First-principles data

crystal, symmetry, system, method, remark, calculated VBM–CBM gap [eV], measured
Cd2Ba2Se3SO16, P1, -, DFT (PBEsol), -, 3.09, -
BiSrNa, P-62m, "(10-10) slab, 21.6 Å film", TASK, -, 1.71, -
SnHgCu2Te3S, Cm, -, hybrid DFT (HSE06), -, 0.36, -
lithium peroxide, Cmce, -, hybrid DFT (HSE06), -, 5.29, "Li2O2 (P63/mmc): optical gap = 3.0 eV (powder, 295 K, UV/Vis diffuse reflectance)"
RbLiSnTe2, C2/m, -, r²SCAN+rVV10, -, 1.17, -
NbTlOBr4, C2, +1.6% biaxial strain in the (010) plane, hybrid DFT (HSE06), -, 1.88, -
BaBe2VF8, R-3, -, hybrid DFT (HSE06), -, 4.71, -
InLuO3, P63cm, -, hybrid DFT (HSE06), -, 3.34, -
Sn2CdNiU2, P-6m2, -, AM05, -, 0.00, -
Mg3PoO6, R-3, -, hybrid DFT (HSE06), -, 3.17, -
PdBaP, I41md, "(100) slab, 6.6 Å film", TM, -, 0.00, -
calcium dialuminate, C2/c, -, hybrid DFT (HSE06), -, 5.83, -
SnCdSbP, Cc, -, hybrid DFT (HSE06), -, 0.59, -
Bi3SbS6, P21/m, -, r²SCAN+rVV10, -, 1.20, -
Th3P4-type Nd3Te4, -, -, HSE06+D3, 4f levels left out, 0.00, -
ReLi2Na3O6, C2/m, -, hybrid DFT (HSE06), -, 3.69, -
ZrTiCu4, P4/mmm, -, DFT (r2SCAN), -, 0.00, -
Sc2Sr3O5S, P4/mmm, +1.5% biaxial strain in the (001) plane, M08-HX, -, 6.78, -
ordered In0.25Ga0.75P0.5As0.5, R3m, +1.12% shear strain between [0001] and [1-100], DD-r²SCANH, -, 1.06, -
SnZnSeO6, P312, on the lattice of CdSnSeO6, DFT (r2SCAN), doubtful: two programs disagree under PBEsol, 1.23, -
InCo2Ge2, C2/m, -, PBEsol+DMFT, -, 0.00, -
CaCuZnAl, R3m, -, hybrid DFT (HSE06), -, 0.00, -
LaSi2P6, Cmc21, -, DFT (r2SCAN), -, 1.09, -
Cd2AsP, P21/c, -, hybrid DFT (HSE06), -, 0.90, -